Simulation summary

Hf4PtPd (#123) was studied in MACE-MPA-0 (machine-learned potential), where its mean atomic volume equals 19.4 Å³ per atom.
Ba5P4 (#64) (-1.5% (001) biaxial strain) was studied in PBEsol, where its mean atomic volume equals 30.6 Å³ per atom. Measurements on unstrained Ba5P4 (Pnma) find a volume of 32.10 Å³/atom (diffraction).
Fr2AgPbF6 (#225) was studied in r2SCAN, where its mean atomic volume equals 20.0 Å³ per atom.
Hf4GaGe (#127) (superlattice with a 2 + 2 repeat) was studied in PET-MAD-S 1.6 (machine-learned potential), where its mean atomic volume equals 19.3 Å³ per atom.